DFT results

* La4InGa3O12 (space group P-1, #2): DFT-r2SCAN calculated smallest valence-to-conduction band gap at the same k-point 4.137 eV
* Al5P2AsSb2 (space group I-4m2, #119): DFT-PBEsol calculated smallest valence-to-conduction band gap at the same k-point 0.698 eV
* PS (space group C2/c, #15), at 3 GPa: DFT-r2SCAN calculated smallest valence-to-conduction band gap at the same k-point 1.978 eV
* AlB3As4 (11-20) (space group R3m, #160), 8.7 Å film: DFT-HSE06 calculated smallest valence-to-conduction band gap at the same k-point 1.426 eV
* K2Pb2S3 (space group C2/m, #12): evGW@r2SCAN calculated smallest valence-to-conduction band gap at the same k-point 2.522 eV
* GaAl3AsSb3 (space group R3m, #160): GW (G₀W₀@r2SCAN) calculated smallest valence-to-conduction band gap at the same k-point 1.092 eV
* ZnHg4S4Se (space group P1, #1): DFT-HSE06 calculated smallest valence-to-conduction band gap at the same k-point 0.722 eV
* CaI2 (space group P42/mnm, #136): HSE06@PBE calculated smallest valence-to-conduction band gap at the same k-point 4.586 eV
* IAtCl2 (space group P-1, #2): r2SCAN+D4 calculated smallest valence-to-conduction band gap at the same k-point 0.737 eV
* KSr2O6I (space group R-3, #148): DD-RSH-CAM calculated smallest valence-to-conduction band gap at the same k-point 7.490 eV
* In2Ga2S3Se (space group P3m1, #156), at 3 GPa: r2SCAN50 calculated smallest valence-to-conduction band gap at the same k-point 4.329 eV
* Hf2VIrO8 (space group Cmm2, #35): DFT-r2SCAN calculated smallest valence-to-conduction band gap at the same k-point 0.345 eV
* BaSrCl4 (space group P4/mmm, #123), +2.4% biaxial strain in the (110) plane: DFT-HSE06 calculated smallest valence-to-conduction band gap at the same k-point 6.377 eV, harmonic mean of the directional hole effective masses 1.096 m_e, total energy per atom referenced to zero strain 7.284 meV atom⁻¹, average of the two in-plane principal stresses (tension taken as positive) 1.548 GPa
* spinel CdAl2O4, +1.5% shear strain between [110] and [001]: evGW0@r2SCAN calculated smallest valence-to-conduction band gap at the same k-point 5.109 eV
* β-cristobalite SiO2 (space group I-42d, #122): DFT-HSE06 calculated smallest valence-to-conduction band gap at the same k-point 7.612 eV [experiment: SiO2 (P42/mnm): optical gap = 8.75 eV (single crystal, 290 K, optical absorption threshold)]
* In4AlP4As (100) (space group I-4m2, #119), 6.2 Å film: DFT-HSE06 calculated smallest valence-to-conduction band gap at the same k-point 1.482 eV